compound	space group	system	theory	remark	result	measured
CaMg2Ga	Cmcm	(100) surface, ending in CaMg2Ga over CaMg2Ga	DFT (r2SCAN)	-	direction-averaged surface stress (tensile positive) 0.1 N/m	-
Al10 O16 Zn1	R3m	Li(Zn) center	r²SCAN with HSE06 band edges	further charges may be stable	acceptor ionization energy (0/-) 1.43 eV; trap depth Ec − Et (0/-) 4.98 eV	-
Al1 Ba1 Bi2	P4/nmm	-	r²SCAN+rVV10	-	Ba 5d partial density of states at the Fermi level per eV per Ba atom 0.16; Al 3p partial density of states at the Fermi level per eV per Al atom 0.15; Bi 6s partial density of states at the Fermi level per eV per Bi atom 0.014; Bi 6p partial density of states at the Fermi level per eV per Bi atom 0.60	-
La2 Lu1 Ni2	Cmmm	-	DFT (PBEsol)	-	density of states within about 0.2 eV of the Fermi energy 0.798 states/eV per atom; Hill-averaged shear modulus GH 17.43 GPa; VRH-averaged elastic modulus E 47.61 GPa; Drude plasma energy ħω_p averaged over directions 3.095 eV; orientationally averaged ρλ figure of merit 18.11 10⁻¹⁶ Ω m²; ν_VRH 0.366	-
F1 Gd4 Na5 O16 Si4	I4̄	-	DFT (r2SCAN)	-	energy above hull (E_hull) 0.0 meV atom⁻¹; atomization energy per atom 6.04 eV per atom; volumetric mass density 5.06 g/cm3	-
SnGe2Se3	P3m1	-	r²SCAN+rVV10	-	average atomic basin volume of tin from Bader analysis 23.8 Å3; average atomic basin volume of germanium from Bader analysis 19.0 Å3; average atomic basin volume of selenium from Bader analysis 28.0 Å3	-
Cd2 Hg1 O3	R3̄m	-	r²SCAN + SOC	The undoped crystal's own electrons and holes change the coefficient by 10 μV/K or more up to 10¹⁹ per cm³ at 600 K and up to 10²⁰ at 900 K, and the second set's often at heavier doping and lower temperature too. Those values, of which some even have their sign reversed, hang on the gap, and on giving electrons and holes the same relaxation time. r2SCAN usually makes a gap too narrow. HSE06 gives these bands a gap of 1.35 eV	undoped electrical conductivity over relaxation time at 300 K 0.00062 ×10¹⁸ per Ω m s; undoped electrical conductivity over relaxation time at 600 K 0.14 ×10¹⁸ per Ω m s; undoped electrical conductivity over relaxation time at 900 K 1.0 ×10¹⁸ per Ω m s	-
melilite-type La₂Be₂GeO₇	-	-	DFT (r2SCAN)	-	Be–O nearest-neighbor distance 1.57 Å; Ge–O nearest-neighbor distance 1.76 Å; La–O nearest-neighbor distance 2.40 Å	-
Ba2Pt2Sn	C2/c	119Sn Mössbauer spectrum	DFT (r2SCAN)	-	Sn isomer shift relative to CaSnO₃ or SnO₂ 1.85 mm/s; Sn quadrupole splitting 0.41 mm/s; Vzz(Sn) -4.39 ×10²¹ V/m²; η of the EFG at Sn 0.88	-
Ta4 Ti1	R3̄m	under biaxial strain of -2.4% in the (0001) plane	PET-OMAD-S (machine-learned potential)	without LO-TO splitting	highest-frequency Γ mode without LO–TO splitting 207 cm^-1	-
As3 B3 Ga1 Sb1	Cm	-	DFT (r2SCAN)	-	volume per atom 16.9 Å3/atom	-
β-GaS	-	-	r²SCAN+rVV10	-	valence-band hole effective mass within the ab plane 2.5 m0; hole effective mass along c 0.21 m0	-
O12 Tm6 U1	R3̄	Hᵢ center	r²SCAN with HSE06 band edges	further charges may be stable	zero-phonon line for hole capture in charge state 0 2.68 eV; reorganization energy for hole capture by the q = 0 defect 0.72 eV; mean phonon energy Eph for capture of a hole by the 0 charge state 77 meV; lower bound on the electron–phonon coupling strength (Huang–Rhys S) for hole capture at defect charge 0 9.4; classical hole capture barrier from the configuration coordinate diagram (initial charge 0) 1.34 eV; peak emission energy Eem for hole capture at charge 0 (if radiative) 1.96 eV	-
Hf6 N2 O1	P3̄1m	P(N) center, 1 out of 6	DFT (PBEsol)	-	density of states within about 0.4 eV of the Fermi energy 0.626 states/eV per atom	-
Co2 Ni4 Rh3	P1̄	-	DFT (r2SCAN)	-	E_form 0.01 eV per atom	-
ordered Ti₂Ga₀.₅Al₀.₅N	P6̄m2	temperature: 300, mass of: Ga, mass: 114.8	Boltzmann equation in r²SCAN, with Ga's mass set to 114.8	-	mean fractional linewidth ⟨Γ/ω⟩ at T = 300 K from the phonon BTE (r2SCAN, one element assigned a different mass) 0.57 %; share of κ_lat due to interband phonon tunnelling at 300 K (r2SCAN, Boltzmann equation, mass substitution on one element) 0.46 %; Γ_4ph/Γ_total of heat-carrying phonons at 300 K (r2SCAN, BTE, mass of one element changed) 5.9 %; phonon MFP at 50% κL accumulation at 300 K from the r2SCAN BTE with the atomic mass of one element modified 29.2 nm	-
As1 Au1 Mn1 O1	P4/nmm	-	DFT (r2SCAN)	-	D(EF) 0.40 per eV per atom	-
Mg2 N2 Sr1	P3̄m1	-	Meep, on r²SCAN with the gap of HSE06	-	extinction ratio of the wire-grid polariser at a wavelength of 193 nm 40.4 dB; transmission of the wire grid at 193 nm 26 %	-
Ac2 Ir1 O6	P2₁/c	-	DFT (r2SCAN)	-	volume per atom 15.8 Å3/atom	-
Al1 Nb1 Pd2	P4/mmm	-	DFT (LDA)	-	density of states within about 0.4 eV of the Fermi energy 0.601 states/eV per atom	-
C1 Cr2 Ga1	P6₃/mmc	-	r²SCAN0	-	elastic tensor component C33 279 GPa; elastic tensor component C44 95.9 GPa; elastic tensor component C66 104 GPa	-
Cs4 Sb2 Zn1	R3̄m	-	hybrid DFT (HSE06)	-	theoretical Eg 1.54 eV	-
layered perovskite Sr₂TiO₄	-	strained +4.5% in shear between [100] and [001]	DFT (PBEsol)	-	lowest ω_opt(Γ) (< 0 if imaginary) 111.9 cm^-1; average high-frequency dielectric constant 5.035; polarization-averaged long-wavelength refractive index 2.244	unstrained Sr2TiO4 (I4/mmm): electronic permittivity 4.5 (powder, infrared reflectivity fit)
C₁₉H₁₆FN₃O	P1̄	-	r²SCAN+rVV10	-	energy above hull (E_hull) 255 meV atom⁻¹; atomization energy per atom 5.13 eV per atom; volumetric mass density 1.44 g/cm3	-